Computed values

Calculations on Hg$_{4}$AcCs (No. 191) with r²SCAN yield an intrinsic (phonon-limited) resistivity along the easy transport direction at 300 K of 36.64 μΩ cm, a resistivity anisotropy ρ$_{max}$/ρ$_{min}$ of 6.28, a Ziman resistivity ρ$_{e}$-ph at T = 77 K (r²SCAN) of 12.27 μΩ cm, a temperature coefficient of the phonon-limited resistivity at 300 K in r2SCAN of 0.34 % per K, a Drude relaxation time at 300 K (r2SCAN) of 7.4 fs and a r2SCAN plasma frequency of 3.61 eV.
With SCAN, we obtain for AlCu (No. 10) a mean density of states in a window of roughly ±0.2 eV centred on E$_{F}$ of 0.312 states/eV per atom.
With Boltzmann equation in r2SCAN+rVV10, we obtain for ErOBr (No. 129) (temperature: 300) a κ$_{l}$,avg (300 K, phonon BTE, r2SCAN) of 6.72 W m-1 K-1, a lattice contribution to the thermal conductivity along the least conducting axis at 300 K, calculated by solving the BTE with the r²SCAN functional of 0.89 W m-1 K-1, a r2SCAN+rVV10 anisotropy ratio (max/min) of the lattice thermal conductivity at 300 K of 10.8, a mean relative phonon linewidth at 300 K (dispersion-corrected r2SCAN) of 1.4 % and an off-diagonal fraction κ$_{OD}$/κ$_{L}$ at 300 K (BTE, r2SCAN) of 1 %.
With GGA-PBEsol, we obtain for rock salt lithium fluoride a Voigt–Reuss–Hill shear modulus of 53.76 GPa, a polycrystalline Young's modulus (Hill) of 130.0 GPa, an elastic stiffness coefficient c$_{11}$ of 132.7 GPa, an elastic stiffness coefficient c$_{12}$ of 45.37 GPa and an elastic stiffness coefficient c$_{44}$ of 61.76 GPa. Experiment gives it a shear modulus of 49.1 GPa (298 K, ultrasonic pulse superposition), a Young's modulus of 116 GPa (cubic, polycrystal, 293 K), a C11 of 112 GPa (rocksalt), a C12 of 47.6 GPa (295 K) and a C44 of 62.8 GPa (single crystal, 300 K, adiabatic).
With PET-OMAD-S (machine-learned potential), we obtain for ordered Cd$_{0.5}$Mg$_{0.5}$Se (No. 156) an elastic stiffness coefficient c$_{44}$ of 11.09 GPa, a Voigt-Reuss-Hill Poisson ratio ν$_{VRH}$ of 0.377, a v$_{L}$ (polycrystal) of 3.779 km/s, a polycrystalline shear wave velocity of 1.679 km/s and a θ$_{D}$ from the mean sound velocity of 187.6 K.
Calculations on Al$_{4}$Ca (No. 139) (wavelength: 260, thickness: 10) with r²SCAN yield a smallest principal value of ħω_p of 2.94 eV, a second-highest principal plasma energy divided by the highest of 1, a reflectivity at 260 nm of 72 %, a LSPR quality factor −ε′/ε″ (λ = 260 nm) of 1.66, a color coordinate L* of 82 and a colour coordinate a* of 2.
With PW91, we obtain for TiCrN$_{2}$ (No. 123) (uniaxial [001] strain of +3.6%) a net spin moment of 0.61 Bohr magnetons per atom.
Calculations on ZnThTeO6 (P-31c) with HSE06 with spin-orbit coupling yield a HSE06 VBM valley splitting of 0.000 meV.